Computed values

| compound | space group | case | functional | remark | result | experimental value |
|---|---|---|---|---|---|---|
| BN | P-6m2 | -4.5% [1-100] uniaxial strain, lateral dimensions fixed | HSE06+BSE | - | E<sub>B</sub> of the lowest-lying direct exciton 0.681 eV; lowest bright exciton energy 5.240 eV; refractive index at 589 nm including excitonic effects 2.163 | unstrained BN (hexagonal, P63/mmc): exciton binding energy = 130 meV; unstrained BN (phase not stated): refractive index = 2.14 (ceramic, at 1e+06 nm, at 300 GHz, partly sample-dependent) |
| IrGe | Pnma | - | r2SCAN-L | - | ΔH<sub>f</sub> -0.3 eV per atom | formation enthalpy = -66.21 kJ/mol (direct synthesis calorimetry) |
| Y-Pt-Ga-Sn compound Y<sub>2</sub>Pt<sub>3</sub>GaSn<sub>4</sub> | P-4m2 | - | r²SCAN | - | Y 4d PDOS at E<sub>F</sub> (states/eV/Y atom) 0.35; Pt 5d PDOS at E<sub>F</sub> (states/eV/Pt atom) 0.13; Ga 4s PDOS at E<sub>F</sub> (states/eV/Ga atom) 0.037; Ga 4p PDOS at E<sub>F</sub> (states/eV/Ga atom) 0.13; Sn 5s PDOS at E<sub>F</sub> (states/eV/Sn atom) 0.031; Sn 5p PDOS at E<sub>F</sub> (states/eV/Sn atom) 0.18 | - |
| LaTi2Al20 | Fd-3m | - | vdW-DF3-opt2 | - | lattice parameter a 14.705 Å | a = 14.771 Å (298 K, diffraction) |
| K8Ag4InAl3As8 | P222 | - | r2SCAN+rVV10 | - | E<sub>compound</sub> − E<sub>competing</sub> phases 18 meV/atom | - |
| sodium cerium bismuth sulfide Na<sub>2</sub>CeBiS<sub>4</sub> | P2/m | - | r²SCAN | - | mean atoms-in-molecules (AIM) basin volume for Na 9.6 Å^3; mean atoms-in-molecules (AIM) basin volume for Ce 20.2 Å^3; mean atoms-in-molecules (AIM) basin volume for Bi 22.0 Å^3; mean atoms-in-molecules (AIM) basin volume for S 33.4 Å^3 | - |
| K2Se3 | Cmc21 | - | r2SCAN+rVV10 and r2SCAN | signs depend on the cell's orientation | piezoelectric coefficient d<sub>15</sub> 16.8 pC/N; piezoelectric coefficient d<sub>24</sub> -4.0 pC/N; piezoelectric coefficient d<sub>31</sub> 7.1 pC/N; piezoelectric coefficient d<sub>32</sub> -3.6 pC/N; piezoelectric coefficient d<sub>33</sub> 6.5 pC/N | - |
| barium manganese ruthenium arsenide BaMnRuAs<sub>2</sub> | I-4m2 | - | r²SCAN | - | As 4s orbital occupancy per atom 1.7; arsenic 4s band centre (filled states only, Fermi level at zero) -11.63 eV; As 4p orbital occupancy per atom 4.1; arsenic 4p band centre (filled states only, Fermi level at zero) -3.76 eV | - |